Crystal, Space group, System, Theory, Remark, Result, expt.
V2RuRh9, "P4/mmm, #123", -, r²SCAN, -, atomic volume 13.5 Å^3/atom, -
La2CuIrO6, P21/c, -, "Meep, on r2SCAN", -, dense-line contrast of the mask 99.9 %; best focus (BF) difference between two pitches on the photomask 15.5 nm, -
Zr3Sb, "I-4, #82", -, r²SCAN, -, n(Zr 4d) per atom summed over filled states 3.1; occupied Zr 4d band center relative to the Fermi level -1.44 eV; n(Sb 5s) per atom summed over filled states 1.4; occupied Sb 5s band center relative to the Fermi level -10.29 eV; n(Sb 5p) per atom summed over filled states 3.6; occupied Sb 5p band center relative to the Fermi level -3.72 eV, -
Pb2OF2, P42/nmc, -, r²SCAN, -, Vzz at the F nucleus 1.80 ×10²¹ V/m²; η of the EFG at F 0.37, -
AgInTe2, "I-42d, #122", spin polarization neglected, r2SCAN+rVV10, -, atomic volume 33.4 Å^3/atom, AgInTe2 (I-42d): volume 33.02 Å³/atom (diffraction)
Mo2CoNi, "Pmm2, #25", -, r²SCAN, -, site-averaged Co spin moment ms in atom-centred spheres 1.27 μB, -
Ag2Au3S3, "C2, #5", -, r2SCAN+rVV10, -, maximum ρλ over the transport axes 67.5 ×10⁻¹⁶ Ω m², -
Ba3InGaGe2, "Imm2, #44", -, r²SCAN, -, orbital-resolved DOS at EF for Ba 5d (eV⁻¹ per Ba atom) 0.51; orbital-resolved DOS at EF for In 5s (eV⁻¹ per In atom) 0.037; orbital-resolved DOS at EF for In 5p (eV⁻¹ per In atom) 0.23; orbital-resolved DOS at EF for Ga 4s (eV⁻¹ per Ga atom) 0.040; orbital-resolved DOS at EF for Ga 4p (eV⁻¹ per Ga atom) 0.27; orbital-resolved DOS at EF for Ge 4s (eV⁻¹ per Ge atom) 0.008, -
MoP2, "C2/m, #12", biaxially strained by -1.5% in the (001) plane, TASK, -, theoretical band-gap energy 0.00 eV, "unstrained MoP2 (orthorhombic Cmc21): band gap 0 eV (metallic, no gap)"
YTe3, "Cmcm, #63", -, r2SCAN0, -, formation energy per atom -1.11 eV/atom, -
SrPtAuGa2, "P4/nmm, #129", -, r²SCAN, -, bulk modulus B 93 GPa, -
non-crystalline Al-La-O (cation ratio Al:La = 66:34), -, -, r²SCAN, a learned potential made the glass, zero-frequency dielectric constant 15.141, -
Pm-3m FeCo(110)/Ia-3 Sc2O3(110) junction, -, -, r2SCAN+rVV10, -, shortest interatomic distance across the interface 2.01 Å; interface dipole 2.08 eV, -
Pt(001) on ZrSiO4(101) (zircon structure), -, -, r2SCAN+rVV10, this method failed a lab check: a work of adhesion's change between two substrates, "ideal work of separation (W_sep) 1.55 J/m^2; effective work of adhesion min(W_sep, 2γ_metal) 1.55 J/m^2; θc 112 °", -
LaRhTe, "F-43m, #216", -, HSE06, -, theoretical band-gap energy 1.25 eV, -
SnOF2, Pca21, -, r2SCAN and r2SCAN+rVV10, -, electronic contribution to the dielectric constant 2.95; phonon contribution to the static permittivity 8.41; optical refractive index 1.72; birefringence magnitude 0.134; reflectance in the transparent region below the gap 0.070; electronic polarizability 4.71 Å³ per formula unit, -